Calculated properties

Q: What does Boltzmann equation in r²SCAN give for Zr3RhO in Cmcm?
A: The relative coherence contribution to the lattice thermal conductivity at 300 K (BTE, r2SCAN) is 4.51 % and the average relative linewidth ⟨Γ/ω⟩ at 300 K from the r2SCAN phonon Boltzmann equation is 2.07 %.

Task: estimate the r²SCAN with HSE06 band edges result for C on P's site in Ca3Al2P4 in C2/c (site 8f at 0.16 0.09 0.94).
Answer: emission FWHM at 300 K for electron capture in charge state 0 0.38 eV

Task: estimate the r²SCAN+rVV10 result for wurtzite CdTe in P63mc.
Answer: elastic stiffness C11 60.5 GPa, elastic stiffness C12 35.9 GPa, elastic stiffness C13 29.1 GPa, elastic stiffness C33 71.7 GPa and elastic stiffness C44 11.0 GPa

Q: What does HSE06 give for Mo2IrSi3 in P4/mmm (ε_biax = +2% in the (110) plane)?
A: The N(E) within ~0.2 eV of EF is 0.515 states/eV per atom, the E_strained − E_unstrained is 9.092 meV/atom and the mean in-plane stress (negative in compression) is 5.223 GPa.

Q: What does r2SCAN give for Ca2Ni4ZnGa3 in P-4m2?
A: The density is 5.99 g cm⁻³.

Q: What does r2SCAN give for Sr5Al9 in R-3m?
A: The plasma energy ħω_p is 3.2 eV, the Fermi velocity vF (rms) is 0.50 ×10⁶ m/s, the Fermi-level density of states g(EF) summed over spin is 0.38 per eV per atom, the total e–ph coupling constant is 0.34, the transport electron-phonon coupling constant is 0.36 and the phonon energy at which the cumulative transport electron-phonon coupling reaches half its total is 22 meV.

When CuSe2 (Pnnm) is measured, the volume is 19.43 Å³/atom (diffraction).
Q: What does r2SCAN give for CuSe2 in C2/m?
A: The volume per atom is 20.5 Å^3/atom.

Task: estimate the r²SCAN+rVV10 result for PtIn2(110) (Fm-3m) on a CdSe(110) (F-43m) substrate.
Answer: shortest film–substrate distance 2.75 Å and interface dipole potential step ΔV -0.25 eV

In experiments on Bi2O3 (P-421c), the optical gap is 2.27 eV (from a Tauc plot for an indirect gap, at an unstated temperature, by diffuse reflectance, on a powder).
Q: What does G0W0 with spin-orbit coupling give for Bi2O3 in P-421c?
A: The theoretical energy band gap is 2.61 eV.

Task: estimate the r2SCAN result for Mg2Ni3Ga in P63/mmc.
Answer: unsigned quadrupole coupling constant (QCC) of Ni 16.2 MHz, max. NQR freq. (Ni) 8.46 MHz, zz component of the Ga electric-field-gradient tensor in its principal axis system -9.02 ×10²¹ V/m², asymmetry parameter of the electric field gradient at Ga 0.00, unsigned quadrupole coupling constant (QCC) of Ga 37.3 MHz and max. NQR freq. (Ga) 18.7 MHz

Q: What does r²SCAN+rVV10 give for CsLiReCl6 in P312?
A: The zz component of the Cs electric-field-gradient tensor in its principal axis system is -8.78 ×10²¹ V/m², the asymmetry parameter of the electric field gradient at Cs is 0.00, the unsigned quadrupole coupling constant (QCC) of Cs is 0.728 MHz, the max. NQR freq. (Cs) is 0.156 MHz, the zz component of the Li electric-field-gradient tensor in its principal axis system is 0.013 ×10²¹ V/m² and the asymmetry parameter of the electric field gradient at Li is 0.04.

Task: estimate the r²SCAN+D3(BJ) result for Sn2PSe2 in R-3m (+0.8% strain applied along the [11-20] axis).
Answer: volume per atom 24.4 Å^3/atom

Q: What does HSE06+SOC give for MgHg2Se2S in Cmc21?
A: The intrinsic Seebeck coefficient at 900 K is -552 μV/K.

Task: estimate the r2SCAN result for SrNi2Ga9 in P6/mmm.
Answer: Sr 4d contribution to N(EF) in states per eV per Sr atom 0.27, Ni 3d contribution to N(EF) in states per eV per Ni atom 0.44, Ga 4s contribution to N(EF) in states per eV per Ga atom 0.13 and Ga 4p contribution to N(EF) in states per eV per Ga atom 0.18

In experiments on Sr2Fe2O5 (Ima2), the band gap is 2.0 eV (film, optical transmission edge).
Q: What does HSE06 give for Sr2Fe2O5 in Ima2?
A: The theoretical lowest direct bandgap is 3.29 eV.

Q: What does r²SCAN+rVV10 give for C8H8Cl2N4 in P-1?
A: The elastic stiffness C44 is 7.5 GPa, the elastic stiffness C55 is 6.1 GPa, the elastic stiffness C66 is 5.8 GPa, the elastic stiffness C14 is 1.0 GPa, the elastic stiffness C15 is -1.6 GPa and the elastic stiffness C16 is -1.1 GPa.

Q: What does r2SCAN give for Mg2PdIn in P4/mmm (remark: metallic, and in good metals electrons carry most of the heat)?
A: The electronic part of the thermal conductivity at 300 K derived from the electrical resistivity via the W–F law is 120 W/(m·K), the B/G is 2.23, the speed of sound (longitudinal) is 4.20 km/s, the shear wave velocity is 2.23 km/s, the average speed of sound is 2.49 km/s, the Debye temperature θD is 278 K and the minimum lattice thermal conductivity κ_min is 0.68 W/(m·K).

Task: estimate the r2SCAN result for Cu2CdSiSe2S2 in C2.
Answer: pressure shift rate of the highest-frequency vibrational mode 8.5 cm-1/GPa, −∂ln ν/∂ln V for the topmost phonon mode 1.30, minimum phonon Gruneisen parameter with a low-frequency cutoff of 50 cm-1 -1.9 and bulk modulus (K) 74 GPa

Q: What does r2SCAN give for La2Pt4GaP3 in P-4m2?
A: The average Bader charge of La is 1.65 e, the average Bader charge of Pt is -0.77 e, the average Bader charge of Ga is 0.53 e and the average Bader charge of P is -0.25 e.

Q: What does r2SCAN give for Hf5Ga in Cmmm?
A: The Hf 5d contribution to N(EF) in states per eV per Hf atom is 1.02, the Ga 4s contribution to N(EF) in states per eV per Ga atom is 0.014 and the Ga 4p contribution to N(EF) in states per eV per Ga atom is 0.23.

Task: estimate the r2SCAN result for HfTa3C2 in P-3m1.
Answer: root-mean-square band velocity at EF 3.66 10⁵ m/s, intraband plasma frequency for a-axis polarisation 2.83 eV, intraband plasma frequency for b-axis polarisation 2.83 eV and plasma frequency ωp along c 3.38 eV

Task: estimate the r2SCAN result for a neutral O vacancy in Li2TaNbO6 in R3 (site 9b at 0.05 0.7 0.28, O-rich).
Answer: defect formation enthalpy ΔHf 6.59 eV

Experimentally, CuAsSe (Pbcn) has a density of 5.5 g/cm³ (single crystal, measured density).
Task: estimate the r2SCAN result for CuAsSe in Pnma.
Answer: density 5.62 g cm⁻³, energy relative to the most stable decomposition products -33 meV/atom and energy of cohesion 3.27 eV per atom

Task: estimate the r2SCAN result for Y2ScCu in P4mm.
Answer: zz component of the Sc electric-field-gradient tensor in its principal axis system 2.19 ×10²¹ V/m², asymmetry parameter of the electric field gradient at Sc 0.00, unsigned quadrupole coupling constant (QCC) of Sc 11.6 MHz, max. NQR freq. (Sc) 2.49 MHz, zz component of the Cu electric-field-gradient tensor in its principal axis system -0.23 ×10²¹ V/m² and asymmetry parameter of the electric field gradient at Cu 0.00

Task: estimate the r²SCAN+U result for a neutral vacant titanium site (VTi) in Ti2WO6 in C2/m (in the titanium-rich limit).
Answer: change in net magnetic moment -4 μB

Task: estimate the r2SCAN result for La3Pt2Ge4 in C2/m.
Answer: average interband contribution to Im(ε) in the 800–2500 nm range 34

Q: What does SevenNet-l3i5 (machine-learned potential) give for GaB4As3PSb in P1 (-2.4% strain applied along the [100] axis)?
A: The volume per atom is 15.4 Å^3/atom.

Q: What does r²SCAN+D3(BJ)-ATM give for LiNbO3-type ZnTiO3 in R3c (-4.5% uniaxial strain along [0001])?
A: The volume per atom is 10.0 Å^3/atom.

Q: What does r2SCAN give for Tb2Cu(SO4)2(TeO3)2 in P-1 (remark: 4f levels left out; 4f moments left out)?
A: The linear pressure coefficient of Eg is 36.3 meV/GPa, the theoretical hydrostatic deformation potential of the gap (dE_g/dlnV) is -2.09 eV, the theoretical dE_g^dir/d ln V is -2.11 eV, the normalized volume derivative of the magnetic moment, (V/M)(dM/dV) is -0.08 and the K is 57.7 GPa.

Q: What does HSE06 give for Rb3Cu2HgCl9 in P-3m1?
A: The theoretical lowest direct bandgap is 0.38 eV.

Task: estimate the sX-LDA result for the (010) surface of Cd2HgSSe2 in Cmc21 (3.7 Å film).
Answer: surface ionization energy 6.22 eV

Q: What does r²SCAN+SOC give for hole transport in ZrSnO4 in C2/c?
A: The Seebeck coefficient α for a doping density of 1e+18/cm³ at 900 K is 873 μV/K, the Seebeck coefficient α for a doping density of 1e+19/cm³ at 900 K is 675 μV/K, the Seebeck coefficient α for a doping density of 1e+20/cm³ at 900 K is 478 μV/K and the Seebeck coefficient α for a doping density of 1e+21/cm³ at 900 K is 287 μV/K.